Simulation summary

Hf1 Li1 Pd2 (space group Fm-3m, cubic) by r²SCAN -> computed band gap 0.00 eV
O3 Si1 Zn1 (space group C2/m, monoclinic), (010) biaxial strain, ε = -0.8% by vdW-DF2 -> computed band gap 2.63 eV
RbCuCoS2 (space group I-4m2) by r²SCAN -> computed band gap 0.66 eV
Ca2 N2 Zn1 (space group I4/mmm, tetragonal) by PBE0@PBE -> computed band gap 2.50 eV [observed: band gap 1.6 eV (crystalline Ca2 N2 Zn1, powder)]
hexagonal CoNiP by r²SCAN -> computed band gap 0.00 eV
Mg1 O3 Si1 (space group C2/m, monoclinic) by GGA-PBE -> computed band gap 4.45 eV [observed: Mg1 O3 Si1 (enstatite, Pbca): band gap 8.8 eV (300 K, normal-incidence specular reflectance)]
Gd1 Ni2 Si2 (space group I4/mmm, tetragonal) by r²SCAN -> computed band gap 0.00 eV
CdCl2-type CdBr₂, +4.5% [11-20] uniaxial strain, lateral dimensions fixed by HSE06@PBE -> computed band gap 3.66 eV [observed: unstrained CdBr2 (R-3m): band gap 4.47 eV]
β-Si₃N₄, under uniaxial strain of +2% in the [11-20] direction by PBE0@PBE -> computed band gap 6.50 eV [observed: unstrained Si3N4 (amorphous): band gap 5.0 eV (298 K)]
Ba3 S4 Te3 Zr2 (space group I4/mmm, tetragonal) by HSE -> computed band gap 0.79 eV
Cl5 Pb1 Tl3 (space group P4₁, tetragonal) by HSE -> computed band gap 3.93 eV
trechmannite (AgAsS₂), (0001) biaxial strain, ε = -2% by PBE+D4 -> computed band gap 0.95 eV [observed: unstrained AgAsS2 (phase not stated): band gap 2.11 eV (295 K, indirect, polarization parallel to crystal axis, indirect absorption edge)]
Br6 K1 Rb2 Y1 (space group P2₁/c, monoclinic) by HSE -> computed band gap 5.37 eV
Al1 In2 Sb3 (space group I-4m2, tetragonal) by HSE06@PBE -> computed band gap 0.87 eV
BN (space group Fmm2) by HSE -> computed band gap 4.72 eV [observed: BN (phase not stated): band gap 6.0 eV (indirect)]
Br6 Cs1 Hg2 Li1 (space group P-1, triclinic) by DD-RSH-CAM with spin-orbit coupling -> computed band gap 4.23 eV
I1 In1 S4 Sb2 (space group C2/m, monoclinic) by r2SCAN+rVV10 -> computed band gap 1.66 eV
Fe2 Ge2 Lu1 (space group I4/mmm, tetragonal) by r²SCAN -> computed band gap 0.00 eV [observed: band gap 0 eV (metallic, no gap)]
Ag1 Au1 Na4 P2 (space group C2/m, monoclinic) by HSEsol -> computed band gap 0.92 eV
Ge1 Sb2 Te4 (space group R3m, rhombohedral), 2D slab, 1L by HSE -> computed band gap 0.67 eV
Cr3 K1 S5 (space group P2₁/m, monoclinic) by r²SCAN -> computed band gap 1.24 eV
trigonal LiNbO₃, at a pressure of 16 GPa by HSE06@PBE -> computed band gap 5.63 eV [observed: LiNbO3 (trigonal, R3c) at ambient pressure: band gap 4.2 eV (single crystal)]
BeSiSb2 (space group P-4m2) by HSE -> computed band gap 0.36 eV
double perovskite Ba₂InNbO₆ by r²SCAN -> computed band gap 4.04 eV
Ca1 Ge1 Na2 (space group Pmmn, orthorhombic) by r²SCAN -> computed band gap 0.16 eV
CaSbS2Br (space group Pnma) by DD-r2SCANH with spin-orbit coupling -> computed band gap 2.50 eV
BaAgTeCl (space group P4/nmm) by HSE -> computed band gap 2.19 eV
Ba2Ca2Sb2Te (space group P212121) by r2SCAN+rVV10 -> computed band gap 1.55 eV
As2 Ge1 Sb1 Te1 (space group P1, triclinic) by vdW-DF3-opt2 -> computed band gap 0.00 eV
LiNbO3-type ZnTiO3 (space group R3c) by DD-r2SCANH with spin-orbit coupling -> computed band gap 4.96 eV [observed: ZnTiO3 (R-3): band gap 3.06 eV]
KSnCl3 (space group R3c) by HSE -> computed band gap 4.19 eV
Ba2 Ca1 Cl3 I3 (space group P31m, trigonal) by HSE -> computed band gap 4.82 eV